First-principles data

Within PBE0, Mg10Si3O14(OH)4 in Pnn2, #34 is found to have an isotropic shear modulus of 97.0 GPa, an isotropic Young's modulus of 240 GPa, an isotropic Poisson's ratio of 0.235, an elastic constant C11 of 278 GPa, an elastic constant C12 of 68.7 GPa and an elastic constant C13 of 96.3 GPa. As measured, Mg10Si3O14(OH)4 (superhydrous B, Pnnm) has a shear modulus of 96.99 GPa (Hill average of single-crystal elastic constants) and a Poisson's ratio of 0.24 (Hill average of single-crystal elastic constants).
Within RPBE, triclinic CuWO4 (remark: it relaxed far from the starting structure) is found to have an isotropic shear modulus of 27.7 GPa, an isotropic Young's modulus of 70.6 GPa, an isotropic Poisson's ratio of 0.276, an elastic constant C11 of 111 GPa, an elastic constant C12 of 68.0 GPa and an elastic constant C13 of 65.4 GPa.
Within rVV10, lakargiite (CaZrO3) is found to have an isotropic shear modulus of 86.9 GPa, an isotropic Young's modulus of 219 GPa, an isotropic Poisson's ratio of 0.262, an elastic constant C11 of 291 GPa, an elastic constant C12 of 86.8 GPa and an elastic constant C13 of 110 GPa. When it is measured, the Young's modulus is 180 GPa (ceramic).
Within AM05, EuTiO3 in Pm-3m, #221 is found to have an isotropic shear modulus of 106 GPa, an isotropic Young's modulus of 268 GPa, an isotropic Poisson's ratio of 0.265, an elastic constant C11 of 358 GPa, an elastic constant C12 of 106 GPa and an elastic constant C13 of 106 GPa. Experiment gives it a Young's modulus of 280 GPa (from the resonant ultrasound elastic moduli of Li et al.), a C11 of 307.2 GPa (cubic perovskite, single crystal, 288 K, resonant ultrasound spectroscopy) and a C12 of 107.1 GPa (at 288 K, by resonant ultrasound spectroscopy, on a single crystal).
filled skutterudite CeFe4P12 was studied in optB88-vdW, where its isotropic shear modulus equals 130 GPa, its isotropic Young's modulus equals 304 GPa, its isotropic Poisson's ratio equals 0.168, its elastic constant C11 equals 339 GPa, its elastic constant C12 equals 59.4 GPa and its elastic constant C13 equals 59.4 GPa.
Within vdW-DF3-opt2, scheelite-type CaMoO4 is found to have an isotropic shear modulus of 39.1 GPa, an isotropic Young's modulus of 101 GPa, an isotropic Poisson's ratio of 0.297, an elastic constant C11 of 148 GPa, an elastic constant C12 of 65.1 GPa and an elastic constant C13 of 49.6 GPa. In experiments on it, the shear modulus is 40 GPa (tetragonal, single crystal, 298 K, Hill average of single-crystal constants, adiabatic, ultrasonic pulse), the Young's modulus is 103 GPa, the Poisson's ratio is 0.286 (tetragonal, single crystal, 298 K, Hill average of single-crystal constants, adiabatic, ultrasonic pulse), the C11 is 145 GPa (tetragonal, single crystal, 298 K), the C12 is 64.8 GPa (single crystal, 293 K) and the C13 is 46.6 GPa (tetragonal, single crystal, 298 K).
Within HSE06, α-CsCl in Pm-3m, #221 is found to have an isotropic shear modulus of 8.43 GPa, an isotropic Young's modulus of 21.4 GPa, an isotropic Poisson's ratio of 0.272, an elastic constant C11 of 34.4 GPa, an elastic constant C12 of 6.3 GPa and an elastic constant C13 of 6.3 GPa. In the lab, it shows a shear modulus of 9.91 GPa (CsCl type, 293 K, Hill average from single-crystal constants, ultrasonic pulse), a Young's modulus of 25 GPa, a Poisson's ratio of 0.27 (cubic, 293 K, polycrystal average from single-crystal data), a C11 of 36.4 GPa (single crystal, 293 K, ultrasonic) and a C12 of 9.2 GPa (CsCl structure, single crystal, 298 K, adiabatic, ultrasonic).
Within PBE, NaCl-type LiH is found to have an isotropic shear modulus of 42.6 GPa, an isotropic Young's modulus of 91.9 GPa, an isotropic Poisson's ratio of 0.0776, an elastic constant C11 of 82.9 GPa, an elastic constant C12 of 12.9 GPa and an elastic constant C13 of 12.9 GPa. When LiH (Fm-3m) is measured, the shear modulus is 35 GPa (polycrystal, 298 K, 7Li isotope, ultrasound), the Young's modulus is 76 GPa (polycrystal, 298 K, 7Li isotope, ultrasound), the Poisson's ratio is 0.089 (polycrystal, 298 K, 7Li isotope, Voigt average of single-crystal constants, ultrasound), the C11 is 67.5 GPa (NaCl type, single crystal, 298 K, 7Li isotope, ultrasonic) and the C12 is 15 GPa (single crystal, 298 K, natural Li isotopes, adiabatic).